Computed values

Ti2Pt2Cu2InAl (space group P-4m2, No. 115) by r²SCAN => calculated band gap in the presence of spin-orbit coupling 0.00 eV
BaGa2Se2S2 (space group Cccm, No. 66) by r2SCAN+rVV10 => effective mass of holes in the b direction 0.38 m_e, hole mass along the a-axis 1.1 m_e, hole effective mass along c 10 m_e
KAl(CO3)2 (space group R-3) by r²SCAN => one-dimensional rms displacement of K atoms at 0 K 0.059 Å, one-dimensional rms displacement of Al atoms at 0 K 0.046 Å, one-dimensional rms displacement of C atoms at 0 K 0.049 Å, one-dimensional rms displacement of O atoms at 0 K 0.058 Å
BiTeCl (space group P63mc, No. 186) by r2SCAN+rVV10 => principal component of the electric field gradient at the chlorine site 0.083 ×10²¹ V/m², Cl-site field-gradient asymmetry parameter 0.00, magnitude of CQ(Cl) 0.164 MHz, highest Cl NQR frequency 0.082 MHz
ScTaO4 (space group Pnc2), F on O's site, site 4c at 0.19 0.21 0.29 by r2SCAN with HSE06 band edges (remark: further charges may be stable) => zero-phonon line (ZPL) for hole capture at q = 0 4.69 eV, reorganisation energy λ for hole capture by a centre of charge 0 0.87 eV, mean phonon energy ħω for hole capture at q = 0 86 meV, lower bound to the Huang-Rhys S factor for hole capture at a centre in charge state 0 10.1, ΔEb (classical, nonradiative hole capture, q = 0) 4.22 eV, PL band maximum ħω_max for radiative capture of a VBM hole in charge state 0 3.82 eV
rock salt ThSe by r2SCAN+rVV10 => bulk modulus B0 111 GPa; vs measured: bulk modulus 125 GPa (high-pressure X-ray diffraction)
C4H16In2N2S7Sb2 (space group C2/c, No. 15) by r2SCAN+rVV10 => average Bader volume of N 10.3 Å3, average Bader volume of H 5.5 Å3, average Bader volume of In 18.7 Å3, average Bader volume of Sb 25.8 Å3, average Bader volume of C 9.7 Å3, average Bader volume of S 32.9 Å3
Y2CoNiSn4 (space group Pm, No. 6) by r²SCAN => magnitude of CQ(Ni) 4.46 MHz, highest Ni NQR frequency 2.26 MHz